Computed values

Calculations on KW6O14(PO4)2 (space group Pm) with r²SCAN+U yield an energy above hull of 0.0 meV/atom, a states at Fermi level of 0.04 per eV per atom, an unenhanced Sommerfeld coefficient of 3.1 mJ/(mol K²), a density of 6.02 g/cm³ and a states at Fermi level with spin-orbit coupling of 0.06 per eV per atom.
With DFT (r2SCAN), we obtain for HfPt2Al3 (space group Pmc21) an energy above hull of 101 meV/atom, a cohesive energy of 5.70 eV/atom, a states at Fermi level of 0.39 per eV per atom, an unenhanced Sommerfeld coefficient of 5.52 mJ/(mol K²), a density of 10.78 g/cm³ and a formation energy with spin-orbit coupling of -0.953 eV/atom.
Calculations on the Ti-V-Co compound Ti3VCo4 (space group P4/mmm) with DFT (r2SCAN) yield an energy above hull of 4 meV/atom, a cohesive energy of 5.04 eV/atom, a states at Fermi level of 0.52 per eV per atom, an unenhanced Sommerfeld coefficient of 9.84 mJ/(mol K²) and a density of 6.87 g/cm³.
Calculations on La4SnSeS2 (space group P2/m) with r²SCAN+rVV10 yield an energy above hull of 34 meV/atom, a cohesive energy of 5.66 eV/atom, a states at Fermi level of 0.40 per eV per atom, an unenhanced Sommerfeld coefficient of 7.52 mJ/(mol K²), a density of 5.95 g/cm³ and a formation energy with spin-orbit coupling of -2.011 eV/atom.
Calculations on the Sc-Mg-Ru compound Sc3Mg2Ru (space group P4/mmm) with DFT (r2SCAN) yield an energy above hull of 0.0 meV/atom, a cohesive energy of 3.93 eV/atom, a states at Fermi level of 0.40 per eV per atom, an unenhanced Sommerfeld coefficient of 5.70 mJ/(mol K²) and a density of 3.71 g/cm³.
When Ni2NbSn (AlCu2Mn type, Fm-3m) is measured, the density is 9.34 g/cm³ (powder, X-ray density). When Ni2NbSn (Fm-3m) is measured, the Sommerfeld coefficient is 5.16 mJ/(mol K²). Calculations on the Ni-Nb-Sn compound Ni2NbSn (space group P63/mmc) with DFT (r2SCAN) yield an energy above hull of 41 meV/atom, a cohesive energy of 4.99 eV/atom, a states at Fermi level of 0.69 per eV per atom, an unenhanced Sommerfeld coefficient of 6.48 mJ/(mol K²), a density of 9.20 g/cm³ and a formation energy with spin-orbit coupling of -0.244 eV/atom.
With DFT (r2SCAN), we obtain for the Sr-Mg-Zn-In compound SrMgZn2In (space group Imm2) an energy above hull of 69 meV/atom, a cohesive energy of 2.04 eV/atom, a states at Fermi level of 0.47 per eV per atom, an unenhanced Sommerfeld coefficient of 5.55 mJ/(mol K²) and a density of 5.02 g/cm³.
With DFT (r2SCAN), we obtain for Ca5P9 (calcium phosphide) (space group Fdd2) an energy above hull of 99 meV/atom, a cohesive energy of 3.84 eV/atom, a states at Fermi level of 0.31 per eV per atom, an unenhanced Sommerfeld coefficient of 10.2 mJ/(mol K²) and a density of 2.61 g/cm³.
Calculations on La6SeCl8 (space group R-3) with r²SCAN+rVV10 yield an energy above hull of 62 meV/atom, a cohesive energy of 4.87 eV/atom, a states at Fermi level of 0.49 per eV per atom, an unenhanced Sommerfeld coefficient of 17.2 mJ/(mol K²) and a density of 4.78 g/cm³.
With DFT (r2SCAN), we obtain for SrNiCuSi (strontium nickel copper silicide) (space group R3m) an energy above hull of 6 meV/atom, a cohesive energy of 4.16 eV/atom, a states at Fermi level of 0.41 per eV per atom, an unenhanced Sommerfeld coefficient of 3.88 mJ/(mol K²) and a density of 5.23 g/cm³.
Calculations on ScZrZn2Ga2 (space group P-3m1) with DFT (r2SCAN) yield an energy above hull of 22 meV/atom, a cohesive energy of 3.62 eV/atom, a states at Fermi level of 0.39 per eV per atom, an unenhanced Sommerfeld coefficient of 5.58 mJ/(mol K²) and a density of 6.57 g/cm³.
Calculations on the Sr-Zn-In compound SrZnIn (space group P-6m2) with DFT (r2SCAN) yield an energy above hull of 20 meV/atom, a cohesive energy of 2.32 eV/atom, a states at Fermi level of 0.44 per eV per atom, an unenhanced Sommerfeld coefficient of 3.12 mJ/(mol K²) and a density of 5.41 g/cm³.